Nb2Ni5Pd5 (space group Pmmm) | DFT-PBEsol | volume: 13 Å3/atom
SnSiO4 (space group P2221) | MACE-MPA-0 (machine-learned potential) | lowest optical-branch frequency at the BZ center (negative for an imaginary mode): 21.20 cm-1
Se (space group C2/m, No. 12), at p = 8 GPa | SCAN+rVV10 (remark: doubtful: the k-mesh, or the interpolation on it, may be too coarse) | volume: 21 Å3/atom; vs measured: Se (P21/c) at ambient pressure: volume 29.81 Å³/atom (299 K, diffraction)
CuPt-ordered Ga0.5Al0.5As, 300 K | DFT (r2SCAN) | percentage ratio of third-order to harmonic forces under classical thermal sampling: 16 | 100 × τ_4ph⁻¹/τ_total⁻¹ for heat-carrying modes: 10 | off-diagonal contribution to lattice thermal conductivity in percent: 0.00
CoCaSi2 (space group Cmcm, No. 63) | DFT (r2SCAN) | volume: 17 Å3/atom
CrMnLiO4 (space group Imma, No. 74) | r2SCAN+U | G: 77.8 GPa | modulus of elasticity: 197 GPa | Poisson ratio: 0.27 | volumetric mass density: 4.30 g/cc | bulk modulus under hydrostatic loading: 141 GPa | Ranganathan–Ostoja-Starzewski anisotropy index: 0.32
Pm-3m CuAu3(111) on Fd-3m Si(111) | r2SCAN+rVV10 | minimum distance across the interface d_min: 2.38 Å
Rh6HfGe3P (space group P-6m2, No. 187), Sn_Ge, 1/9 substitution | DFT (r2SCAN) | cell length a: 7.072 Å | lattice parameter c: 3.767 Å | average bond length at the dopant site (6 nearest neighbors): 2.617 Å | per-atom volume change ΔV/V0: 1.773 %
In2Pd9Nb (space group P4/mmm, No. 123) | DFT (r2SCAN) | absorption cross section per unit volume of a small sphere in water from 400 to 700 nm: 12 μm²/μm³ | absorption cross section per unit volume of a small sphere in water from 700 to 1350 nm: 2.7 μm²/μm³
V5MoRu2 (space group I4/mmm) | DFT (r2SCAN) | imaginary dielectric function ε2 (interband only) at 3 eV: 32 | imaginary dielectric function ε2 (interband only) at 5 eV: 13
W6TaTi2 (space group C2/m, No. 12) | DFT (r2SCAN) | absorption cross section per unit volume of a small sphere in water from 400 to 700 nm: 12 μm²/μm³ | absorption cross section per unit volume of a small sphere in water from 700 to 1350 nm: 4.1 μm²/μm³
a-Se44Ge36As20 | r2SCAN with HSE06's shift (remark: a learned potential made the glass) | optical constant n at 1550 nm: 3.249
Sn2CaF6 (space group P-1, No. 2), holes | HSE06 with spin–orbit coupling | thermopower at 900 K for a doping level of 1e+18 cm⁻³: 747 uV/K | thermopower at 900 K for a doping level of 1e+19 cm⁻³: 549 uV/K | thermopower at 900 K for a doping level of 1e+20 cm⁻³: 350 uV/K | thermopower at 900 K for a doping level of 1e+21 cm⁻³: 149 uV/K
In2GaAlN4 (space group P3m1) | hybrid DFT (HSE06) | calculated direct gap Eg,dir: 1.524 eV
AgBS2 (space group P21, No. 4) | DFT (r2SCAN) | elastic stiffness constant C44: 22.2 GPa | elastic stiffness constant C55: 10.6 GPa | elastic stiffness constant C66: 15.4 GPa | elastic stiffness constant C15: -2.7 GPa | elastic stiffness constant C25: 3.6 GPa | elastic stiffness constant C35: 0.2 GPa
C14H20FNOS (space group P21) | r2SCAN+rVV10 | G: 5.0 GPa | modulus of elasticity: 13.1 GPa | Poisson ratio: 0.30 | volumetric mass density: 1.35 g/cc | bulk modulus under hydrostatic loading: 11.0 GPa | Ranganathan–Ostoja-Starzewski anisotropy index: 0.44
CrNaCs2Cl6 (space group P-3m1, No. 164) | r2SCAN+U+rVV10 | energy above the convex hull: 15 meV atom⁻¹ | volumetric mass density: 3.27 g/cc
SnBiSbO6 (space group P-31c, No. 163) | r2SCAN shifted to the HSE06 gap | direct absorption edge (α = 1 μm⁻¹): 3.89 eV | calculated optical absorption onset relative to Eg: 0.45 eV | direct absorption edge (α = 10 μm⁻¹): 4.46 eV | direct optical absorption coefficient α at λ = 589 nm: 0.00 per μm | theoretical maximum power conversion efficiency of a 0.5 μm thick solar cell from direct absorption: 0.1 %
CdBa2B2O6 (space group R-3m, No. 166) | DFT-PBEsol | directionally averaged hole effective mass (harmonic mean): 1.381 m₀
Hf2N2S (space group Immm, No. 71), uniaxial strain ∥ [010]: -1.2% | hybrid DFT (HSE06) | calculated direct gap Eg,dir: 3.210 eV
Nb7Se12 (space group C2/m, No. 12) | r2SCAN+rVV10 | net magnetic moment of the monolayer: 0.81 μB per formula unit | out-of-plane distance between a layer's outermost nuclei: 9.90 Å | layer strain upon isolation from the bulk: 0.0 % | interlayer d-spacing of the bulk: 13.04 Å | d_min (interlayer, atom to atom): 3.72 Å
NbLa2O5 (space group I4/m, No. 87), F_i^{×}, supercell size: 32 atoms, reference: pure elements | hybrid DFT (HSE06) (remark: doubtful: it includes the strain energy of another functional's geometry) | energy of formation: -1.0 eV
Ni4As3Se5 (space group R3) | DFT (r2SCAN) | dNN(Ni–As): 2.41 Å | closest Se–Se contact distance: 2.42 Å | dNN(As–Se): 2.44 Å
In2Pd3CoSe6 (space group P-3m1, No. 164) | DFT (r2SCAN) | unscreened Drude plasma energy: 2.76 eV | unscreened plasma energy (minimum over polarisation directions): 2.62 eV | lowest plasmon frequency: 17.20 eV | total solar absorptance of an opaque surface: 47 % | visible transmittance T_vis at a film thickness of 10 nm: 27 % | spectral extent of optical hyperbolicity: 0.00 eV
marcasite CrSb2 | DFT (r2SCAN) | maximum ρλ over the transport axes: 128 ×10⁻¹⁶ Ω m²
CuMgP (space group P63mc, No. 186) | sX-LDA | calculated energy band gap: 0.6 eV
NbScMg2O6 (space group Fm-3m, No. 225) | MACE-MPA-0 (machine-learned potential) | lowest optical-branch frequency at the BZ center (negative for an imaginary mode): -283.9 cm-1
OsHo2Ge2 (space group C2/m, No. 12) | DFT (r2SCAN) | Ho 5d orbital occupancy per atom: 2.1 | occupied Ho 5d band center relative to the Fermi level: -2.59 eV | Os 5d orbital occupancy per atom: 7.1 | occupied Os 5d band center relative to the Fermi level: -2.56 eV | Ge 4s orbital occupancy per atom: 1.3 | occupied Ge 4s band center relative to the Fermi level: -9.29 eV
AuScLa (space group P4/nmm, No. 129) | DFT (r2SCAN) | size of the Sc NMR quadrupolar coupling CQ: 7.96 MHz | frequency of the uppermost Sc NQR line: 1.71 MHz
TlAu2Na (space group Pmma, No. 51) | DFT (r2SCAN) | formation enthalpy: -0.2 eV per atom
YScV2O8 (space group I-4m2) | r2SCAN shifted to the HSE06 gap | n∞: 2.09 | electronic part of the relative permittivity (εel): 4.37 | real refractive index (589 nm): 2.15 | long-wavelength Δn: 0.176 | birefringence (λ = 589 nm): 0.192 | Abbe number: 26
AlBa2Ge2 (space group C2/m, No. 12), (001) face | RPBE | RPBE-calculated nitrogen adsorption energy ΔE_N*: 0.19 eV